First-principles data

Compound  Space group  observed  Theory  Finite-temperature volume V at 300 K (MLIP, vibrations included) [Å³ per atom]
rock-salt TiC  Fm$\bar{3}$m  volume 10.13 Å³/atom (diffraction)  a learned potential, at 300 K with vibrations, on a structure that the potential relaxed and DFT didn't  10.11